Reported measurements

- PrRh2Si2 (I4/mmm, by magnetic susceptibility, on a single crystal, at low temperature): magnetic order (measured) antiferromagnetic